DFT results

According to r²SCAN+rVV10, EuAl2Se4 (Cccm) (remark: the magnetic order is undecided) has a largest atomic magnetic moment of 6.92 μ_B, a magnetization of 0.45 T and an energy advantage of parallel spin alignment over the best alternative arrangement of 0.0 meV per magnetic atom.
At the PBE level, iron triantimonide (FeSb3) (R-3c) shows a largest atomic magnetic moment of 1.06 μ_B, a magnetization of 0.13 T, an absolute spin polarisation at the Fermi level of 20 % and an energy advantage of parallel spin alignment over the best alternative arrangement of 9 meV per magnetic atom.
At the r2SCAN level, RuPO4 (Cmcm) shows a largest atomic magnetic moment of 0.60 μ_B, a magnetization of 0.00 T and an energy advantage of parallel spin alignment over the best alternative arrangement of -6 meV per magnetic atom.
According to r²SCAN+U, MnFeVO4 (Imma) has a largest atomic magnetic moment of 4.08 μ_B and a magnetization of 0.30 T.
According to r2SCAN, CrB-type YCo (Cmcm) has a largest atomic magnetic moment of 1.49 μ_B, a magnetization of 0.00 T, an absolute spin polarisation at the Fermi level of 0.0 % and an energy advantage of parallel spin alignment over the best alternative arrangement of -67 meV per magnetic atom. Experimentally, YCo (amorphous) has a saturation moment per atom of 0.3 μB (film, 4.2 K).
At the PBE level, tetragonal rubidium hyperoxide (I4/mmm) shows a largest atomic magnetic moment of 0.32 μ_B, a magnetization of 0.19 T, an absolute spin polarisation at the Fermi level of 100 % and an energy advantage of parallel spin alignment over the best alternative arrangement of 17 meV per magnetic atom.
According to r²SCAN+U, ZnMn4O5 (P3m1) has a largest atomic magnetic moment of 4.03 μ_B, a magnetization of 0.00 T, an absolute spin polarisation at the Fermi level of 53 % and an energy advantage of parallel spin alignment over the best alternative arrangement of -121 meV per magnetic atom.
At the r²SCAN+rVV10 level, orthorhombic perovskite barium uranate(IV) shows a largest atomic magnetic moment of 1.64 μ_B and a magnetization of 0.27 T.
At the r²SCAN+U level, YCrO4 (I41/a) (remark: the magnetic order is undecided) shows a largest atomic magnetic moment of 0.80 μ_B, a magnetization of 0.00 T and an energy advantage of parallel spin alignment over the best alternative arrangement of 0.0 meV per magnetic atom.
At the r²SCAN+U level, ilmenite-type NiMnO3 shows a largest atomic magnetic moment of 2.57 μ_B, a magnetization of 0.25 T and an energy advantage of parallel spin alignment over the best alternative arrangement of -62 meV per magnetic atom. In experiments on it, the ordered moment is 2.2 μB (for Mn, neutron diffraction) and the saturation magnetisation is 0.126 T (ilmenite, 298 K).
According to r²SCAN+U, lithium manganate (LiMn2O4) (R-3m) has a largest atomic magnetic moment of 4.11 μ_B, a magnetization of 0.33 T, an absolute spin polarisation at the Fermi level of 4 % and an energy advantage of parallel spin alignment over the best alternative arrangement of -19 meV per magnetic atom.
At the r²SCAN+rVV10 level, UO2Cl (Cmmm) shows a largest atomic magnetic moment of 0.89 μ_B, a magnetization of 0.00 T and an energy advantage of parallel spin alignment over the best alternative arrangement of -12 meV per magnetic atom.
At the HSE06 level, Ag5Cl7 (P-1) shows a largest atomic magnetic moment of 0.37 μ_B and a magnetization of 0.08 T.
According to r2SCAN, Ba2FeReO6 (P63mc) has a largest atomic magnetic moment of 3.58 μ_B, a magnetization of 0.26 T, an absolute spin polarisation at the Fermi level of 100 % and an energy advantage of parallel spin alignment over the best alternative arrangement of 61.2 meV per magnetic atom. Experimentally, Ba2FeReO6 (cubic double perovskite, Fm-3m) has a saturation moment per atom of 0.304 μB (polycrystal, low temperature).
According to r²SCAN+rVV10, Li2Mn2BiAs (P4/nmm) has a largest atomic magnetic moment of 4.00 μ_B, a magnetization of 0.00 T and an energy advantage of parallel spin alignment over the best alternative arrangement of -353.1 meV per magnetic atom.
At the r2SCAN level, Mn3SeS2 (Immm) shows a largest atomic magnetic moment of 4.32 μ_B, a magnetization of 0.00 T and an energy advantage of parallel spin alignment over the best alternative arrangement of -110 meV per magnetic atom.
At the r2SCAN level, Lu4Fe3O12 (C2/m) shows a largest atomic magnetic moment of 3.96 μ_B, a magnetization of 0.00 T and an energy advantage of parallel spin alignment over the best alternative arrangement of -15 meV per magnetic atom.
According to r²SCAN+U, WMoF6 (P4/mmm) has a largest atomic magnetic moment of 1.74 μ_B, a magnetization of 0.00 T and an energy advantage of parallel spin alignment over the best alternative arrangement of -103 meV per magnetic atom.
At the r²SCAN+rVV10 level, VBr3 (R-3) shows a largest atomic magnetic moment of 1.82 μ_B and a magnetization of 0.00 T.
At the r2SCAN level, TiIr3B (Pm-3m) (remark: the magnetic order is undecided) shows a largest atomic magnetic moment of 0.34 μ_B, a magnetization of 0.00 T, an absolute spin polarisation at the Fermi level of 0.0 % and an energy advantage of parallel spin alignment over the best alternative arrangement of -2 meV per magnetic atom.
At the PBE level, BaFeNiAs2 (P4/nmm) shows a largest atomic magnetic moment of 1.97 μ_B, a magnetization of 0.00 T, an absolute spin polarisation at the Fermi level of 0.0 % and an energy advantage of parallel spin alignment over the best alternative arrangement of -61 meV per magnetic atom.
According to r2SCAN, chromium trifluoride (CrF3) (R-3c) has a largest atomic magnetic moment of 2.37 μ_B, a magnetization of 0.00 T and an energy advantage of parallel spin alignment over the best alternative arrangement of -13 meV per magnetic atom. When it is measured, the ordered moment is 3 μB (for Cr, 4.2 K).
According to r²SCAN+U, Fe4B6O13 (P1) has a largest atomic magnetic moment of 3.40 μ_B, a magnetization of 0.00 T and an energy advantage of parallel spin alignment over the best alternative arrangement of -20 meV per magnetic atom.
At the r2SCAN level, antiperovskite Co3PdN shows a largest atomic magnetic moment of 1.74 μ_B, a magnetization of 1.21 T, an absolute spin polarisation at the Fermi level of 82 % and an energy advantage of parallel spin alignment over the best alternative arrangement of 91 meV per magnetic atom. In experiments on Co3PdN (Pm-3m), the ordered moment is 1.2 μB (film, for Co, magnetometry).
According to r²SCAN+rVV10, K8I7 (Fm-3m) has a largest atomic magnetic moment of 0.02 μ_B.
At the r²SCAN+U+rVV10 level, Rb2Mn(SO4)F3 (P21/c) shows a largest atomic magnetic moment of 3.27 μ_B, a magnetization of 0.00 T and an energy advantage of parallel spin alignment over the best alternative arrangement of -7 meV per magnetic atom.
According to r2SCAN, MnAu2 (I4/mmm) has a largest atomic magnetic moment of 4.15 μ_B, a magnetization of 0.98 T and an absolute spin polarisation at the Fermi level of 14 %. When MnAu2 (I4/mmm) is measured, the ordered moment is 3.04 μB (tetragonal, for Mn, 290 K) and the saturation moment per atom is 1.16 μB (tetragonal, in a saturating field, field-induced ferromagnetic state, extrapolated to infinite field and 0 K, magnetization).
According to PBE, CeIr2Ge2 (P4/nmm) has a largest atomic magnetic moment of 0.55 μ_B, a magnetization of 0.00 T, an absolute spin polarisation at the Fermi level of 0.0 % and an energy advantage of parallel spin alignment over the best alternative arrangement of -1 meV per magnetic atom.
At the r2SCAN level, Fe2Ga2S5 (R-3m) shows a largest atomic magnetic moment of 3.37 μ_B, a magnetization of 0.00 T and an energy advantage of parallel spin alignment over the best alternative arrangement of -155 meV per magnetic atom.
According to r2SCAN, LiMn2SbO6 (R3) has a largest atomic magnetic moment of 4.01 μ_B, a magnetization of 0.00 T and an energy advantage of parallel spin alignment over the best alternative arrangement of -10 meV per magnetic atom.
According to r²SCAN+U, ferrous molybdate (FeMoO4) (I41md) has a largest atomic magnetic moment of 3.92 μ_B, a magnetization of 0.00 T and an energy advantage of parallel spin alignment over the best alternative arrangement of -23 meV per magnetic atom.
According to r2SCAN, Rb2MoBr6 (I4/mmm) has a largest atomic magnetic moment of 1.47 μ_B, a magnetization of 0.00 T and an energy advantage of parallel spin alignment over the best alternative arrangement of -7 meV per magnetic atom.